DFT results

[DFT (PBEsol)] Fe₅Ir (#123): total magnetic moment per atom = 1.92 μB/atom
[r2SCAN meta-GGA] Ca₄P₆O₁₉ (#2): Pugh's ductility index (B/G) = 2.14, v_l = 6.20 km s⁻¹, transverse wave speed c_T = 3.33 km s⁻¹, mean acoustic wave velocity = 3.72 km s⁻¹, θ_D = 472 K, minimum lattice thermal conductivity κ_min = 1.3 W/mK
[HSE06 hybrid DFT] PbBeSi2O6 (C2/c): computed E_g^dir = 4.88 eV, computed E_g^SOC = 4.61 eV, computed E_g^dir (with SOC) = 4.61 eV
[r²SCAN+rVV10] Ca2PbSnTe4 (P4/mmm): modulus of rigidity (G) = 26 GPa, tensile modulus = 65 GPa
[r²SCAN+rVV10] In₄I₄Br (#12): density of states at the Fermi level = 0.48 per eV per atom
[r2SCAN meta-GGA] ZnBeS₂ (#115): largest electro-optic tensor element r_ij = 0.83 pm/V, largest product of the cubed refractive index and the Pockels coefficient = 9.95 pm/V, max. EO figure of merit n³r/ε_r (ε_r parallel to the field) = 1.23 pm/V
[HSE06 hybrid DFT] chalcopyrite CdSnP₂ (#122): N_v*K* (electrons, HSE06) = 0.9, smallest principal electron effective mass (HSE06) = 0.09 mₑ, effective mass m* of electrons along the axis of largest mass from the HSE06 hybrid functional = 0.09 mₑ, min[E_CB2(k) − E_CB1(k)] for k near the CBM (HSE06) = 0.93 eV, assured electron complexity factor (HSE06) = 0.9, assured electron density-of-states effective mass (HSE06) = 0.09 mₑ
[r²SCAN+rVV10] NiCO3·5H2O (P-1): K_0 = 31 GPa
[r2SCAN meta-GGA] rock-salt LaSe (Fm-3m): plasma frequency = 5.5 eV, square root of the mean-square Fermi velocity = 0.69 ×10⁶ m/s, sum of the spin-up and spin-down DOS at the Fermi energy = 0.69 per eV per atom, EPC constant λ = 0.46, electron-phonon coupling parameter for transport = 0.58, λ_tr-weighted median phonon energy = 10 meV [observed: electron–phonon coupling constant 0.42 (by McMillan's formula, quoted in Table S2 with specific-heat data)]
[DFT (PBEsol)] MoRu₃ (#25): DOS near E_F (about ±0.2 eV) = 0.898 states/eV per atom, average Fermi velocity = 4.615 10⁵ m/s
[r2SCAN meta-GGA] Ca₅N₂S₂ (#12), calculated at 300 K: wavenumber below which modes carry 50% of the heat in a polycrystal with 100 nm grains = 88 cm⁻¹, wavenumber below which modes carry 90% of the heat in a polycrystal with 100 nm grains = 246 cm⁻¹
[r2SCAN meta-GGA] ScTi₅Zn₆ (#12): EFG tensor eigenvalue V_zz for Sc = 0.45 ×10²¹ V/m², EFG asymmetry (Sc) = 0.36, Sc quadrupolar coupling constant C_Q (absolute value) = 2.40 MHz, max. NQR freq. (Sc) = 0.508 MHz
[r²SCAN+U+rVV10] Fe2InBr8 (Cm): conduction-band effective mass along b = 10 mₑ, effective mass of electrons along the crystallographic c axis = 12 mₑ
[SevenNet-l3i5 (machine-learned potential)] ScWB2 (Amm2): lowest zone-center optical phonon frequency (negative if imaginary) = 199.8 cm⁻¹
[r2SCAN meta-GGA] Y₅ScAl₆ (#71): ε_2 at 3 eV excluding the intraband (Drude) term = 15, ε_2 at 5 eV excluding the intraband (Drude) term = 4.6
[DFT (PBEsol)] Cs₂NaLiSe₂ (#115): lowest zone-center optical phonon frequency (negative if imaginary) = 47.43 cm⁻¹, average ε_∞ = 4.370, long-wavelength refractive index n_∞ averaged over polarisation directions = 2.090, double refraction (n_e − n_o) = -0.037
[r²SCAN + spin-orbit coupling] V₆MnFe (#200): net spin magnetization = 0.19 T
[r²SCAN with HSE06 band edges] Ag₂AlBS₄ (#82), Ag-site vacancy, 2c position, (x, y, z) = (0, 0.5, 0.25), growth chemical potentials minimizing the defect's E_form: energy of formation for net charge 0 with the electron chemical potential at the VBM = 1.26 eV, energy of formation for net charge -1 with the electron chemical potential at the VBM = 1.44 eV
[r²SCAN with HSE06 band edges] Cu₂ZnGeSe₂S₂ (#31), Se-site vacancy, at the allowed chemical potentials that minimize its formation energy (remark: further charges may be stable): energy of formation for net charge 0 with the electron chemical potential at the VBM = 1.61 eV
[r²SCAN+rVV10] P4/nmm CaHCl(001) on Fm-3m TbN(100): interfacial work of separation = 0.347 J/m^2, minimum interfacial distance = 3.20 Å, interfacial dipole = -0.255 eV
[r²SCAN+rVV10] C10H12I4N2Pb (P21/c): 2p-projected electron count per N site in the occupied bands = 3.9, N 2p-band center vs. VBM (occupied states) = -9.03 eV, 1s-projected electron count per H site in the occupied bands = 0.6, H 1s-band center vs. VBM (occupied states) = -7.29 eV, 6s-projected electron count per Pb site in the occupied bands = 2.0, Pb 6s-band center vs. VBM (occupied states) = -7.05 eV
[r²SCAN+rVV10 with HSE06 band edges] Cd₂Ge₂As₃P (#5), O replacing P, at the allowed chemical potentials that minimize its formation energy: energy of formation for net charge +1 with the electron chemical potential at the VBM = 1.47 eV, energy of formation for net charge 0 with the electron chemical potential at the VBM = 2.19 eV, energy of formation for net charge -1 with the electron chemical potential at the VBM = 2.49 eV
[r²SCAN shifted to the HSE06 gap] La₂HTe₂F (#187): computed absorption edge offset above E_g = 0.20 eV, optical absorption edge at 10 μm⁻¹ (direct transitions only) = 3.08 eV, direct contribution to the absorption coefficient at 589 nm = 0.00 per μm, photovoltaic efficiency limit of a 0.5 μm film from direct optical transitions = 11.8 %
[r²SCAN+SOC] Cu2ZnY2Se5 (Cm): CBM effective mass = 0.27 mₑ